DFT results

Crystal & Space group & System & measured & Theory & Remark & Result \\
\hline
Cu2SiS3 & Imm2, No. 44 & - & - & r²SCAN & - & ΔE_f -0.54 eV atom⁻¹ \\
LiF & Fm-3m & - & band gap 14.2 eV & PBE0 & - & calculated band-gap energy 12.32 eV \\
GaAlB2N4 & Amm2, No. 38 & +1% uniaxial deformation along [001] & - & GGA-PBEsol & - & lattice parameter a 2.797 Å; b 5.588 Å; lattice parameter c 8.436 Å; density ρ 4.391 g cm⁻³; average nearest-neighbor distance ⟨d_NN⟩ 1.695 Å; shortest Al–neighbor distance in the first coordination shell 1.856 Å \\
OsAl2 & I4/mmm & - & - & SevenNet-l3i5 (machine-learned potential) & - & V/N 14.1 Å^3/atom \\
hcp Zn & P63/mmc, No. 194 & - & - & PET-OMAD-S (machine-learned potential) & - & lowest zone-center optical phonon frequency (negative if imaginary) 66.68 1/cm \\
Pt2RbSe3 & R-3m, No. 166 & - & - & r2SCAN+rVV10 & - & ΔE_f -0.73 eV atom⁻¹ \\
NiCaBN & P4/nmm, No. 129 & - & - & GGA-PBE & - & shear modulus μ 74 GPa; Young modulus 186 GPa \\
InMnCuTe3 & Cc, No. 9 & - & - & r²SCAN & - & ΔE_f -0.42 eV atom⁻¹ \\
Ba2MgB2O6 & R-3m, No. 166 & - & - & HSE & - & calculated band-gap energy 6.55 eV \\
tetragonal PtS & - & uniaxial [001] strain of +3%, laterally clamped & - & LDA & - & elastic strain energy 16.85 meV per atom; uniaxial stress (+ tensile, − compressive) 9.659 GPa \\
antifluorite Li2Te & - & - & - & r²SCAN & - & magnetization M 0.00 Bohr magnetons per atom \\
CaRbH3 & Pm-3m, No. 221 & - & - & G0W0 with spin-orbit coupling & - & calculated band-gap energy 6.21 eV \\
BaNaP & P-62m, No. 189 & - & - & DD-RSH-CAM with spin-orbit coupling & - & calculated bandgap difference (lowest direct − fundamental, DD-RSH-CAM) 0.00 eV \\
SnAuMg & P63mc, No. 186 & - & - & SevenNet-0 (machine-learned potential) & without LO-TO splitting & maximum zone-center phonon frequency (no LO-TO splitting) 192 1/cm \\
LiTaOF4 & Cc & - & - & r²SCAN & - & density ρ 5.01 g cm⁻³; E_hull (compound itself excluded from the hull) 21 meV per atom; cohesive energy per atom 5.65 eV atom⁻¹ \\
CoLiK2F6 & Fm-3m, No. 225 & - & - & r2SCAN+U & - & V/N 12.5 Å^3/atom \\